{"formula": "CeMnAsO (P4/nmm, Z = 2, quoted from Nientiedt et al. 1997)", "source": "measured", "conventional cell volume [Å³]": 149.5}
{"formula": "Gd2CoGa8 (tetragonal Ho2CoGa8 type, P4/mmm, Z = 1, powder XRD)", "source": "measured", "conventional cell volume [Å³]": 201.9}
{"formula": "MnO2 (P42/mnm, 6 atoms per cell, diffraction)", "source": "measured", "conventional cell volume [Å³]": 55.48}
{"formula": "V5Si3 (I4/mcm, 32 atoms per cell, diffraction)", "source": "measured", "conventional cell volume [Å³]": 422.8}
{"formula": "SnCr3N (cubic antiperovskite, Pm-3m, 5 atoms per cell)", "source": "measured", "conventional cell volume [Å³]": 62.76}
{"formula": "La2O3 (hexagonal, P-3m1, 5 atoms per cell)", "source": "measured", "conventional cell volume [Å³]": 82.41}
{"formula": "Ba3Zr2S7 (P42/mnm, Z = 4, 153 K, diffraction)", "source": "measured", "conventional cell volume [Å³]": 1263}
{"formula": "Yb5CuSn3 (Ti5Ga4 type, P63/mcm, Z = 2)", "source": "measured", "conventional cell volume [Å³]": 446.3}
{"formula": "Ba2YRuO6 (Fm-3m, Z = 4, 297.5 K, neutron powder diffraction)", "source": "measured", "conventional cell volume [Å³]": 579.2}
{"formula": "N2 (hexagonal, P63/mmc, 4 atoms per cell, 39 K)", "source": "measured", "conventional cell volume [Å³]": 92.69}
{"formula": "Cs2CuCl4 (Pnma, Z = 4, diffraction)", "source": "measured", "conventional cell volume [Å³]": 920.6}
{"formula": "La3Sn5 (Cmcm, Z = 4, structure refinement)", "source": "measured", "conventional cell volume [Å³]": 914.1}
{"formula": "LaU2V3O15 (P212121, Z = 4, 296 K, diffraction)", "source": "measured", "conventional cell volume [Å³]": 1269}
{"formula": "TiFe (Pm-3m, Z = 1, diffraction)", "source": "measured", "conventional cell volume [Å³]": 26.36}
{"formula": "C9H11ClN2O (P-1, 48 atoms per cell, 293 K, diffraction)", "source": "measured", "conventional cell volume [Å³]": 499.7}
{"formula": "NaSi3BO8 (P-1, 26 atoms per cell, diffraction)", "source": "measured", "conventional cell volume [Å³]": 294.6}
{"formula": "SiO2 (C2/c, Z = 16, diffraction)", "source": "measured", "conventional cell volume [Å³]": 546.4}
{"formula": "H4C6BrClO (I41/a, 208 atoms per cell, 200 K, diffraction)", "source": "measured", "conventional cell volume [Å³]": 2733}
{"formula": "CuSbS2 (Pnma, Z = 4, diffraction)", "source": "measured", "conventional cell volume [Å³]": 328.6}
{"formula": "C12H13F3N2O5 (P1, 35 atoms per cell, 293 K, diffraction)", "source": "measured", "conventional cell volume [Å³]": 342.7}
{"formula": "ZnSe (sphalerite, F-43m, 8 atoms per cell, 298 K)", "source": "measured", "conventional cell volume [Å³]": 182.1}
{"formula": "Fe3Al2(SiO4)3 (almandine, Ia-3d, Z = 8)", "source": "measured", "conventional cell volume [Å³]": 1531}
{"formula": "MgGaAu (P-62m, 9 atoms per cell, 296 K, X-ray diffraction)", "source": "measured", "conventional cell volume [Å³]": 158.6}
{"formula": "BaNi2(AsO4)2 (R-3, hexagonal axes, Z = 3, 4.2 K)", "source": "measured", "conventional cell volume [Å³]": 495.2}
{"formula": "C7H7ClN2 (Cc, Z = 4, 293 K, diffraction)", "source": "measured", "conventional cell volume [Å³]": 716.6}
{"formula": "Sr2CuTeO6 (I4/m, Z = 2, powder XRD)", "source": "measured", "conventional cell volume [Å³]": 249.8}
{"formula": "Mg2TiO4 (spinel, Fd-3m, Z = 8)", "source": "measured", "conventional cell volume [Å³]": 604.9}
{"formula": "FeSe (NiAs type, P63/mmc, Z = 2)", "source": "measured", "conventional cell volume [Å³]": 68.65}
{"formula": "BaS (rocksalt, Fm-3m, Z = 4, literature experiment)", "source": "measured", "conventional cell volume [Å³]": 260.5}
{"formula": "Na10EuSn12 (I-43m, 46 atoms per cell, diffraction)", "source": "measured", "conventional cell volume [Å³]": 1412}
{"formula": "MnBi (NiAs type, P63/mmc, 4 atoms per cell, 298 K, neutron diffraction)", "source": "measured", "conventional cell volume [Å³]": 97.64}
{"formula": "SrLiAs (Pnma, Z = 4, 295 K, diffraction)", "source": "measured", "conventional cell volume [Å³]": 277.6}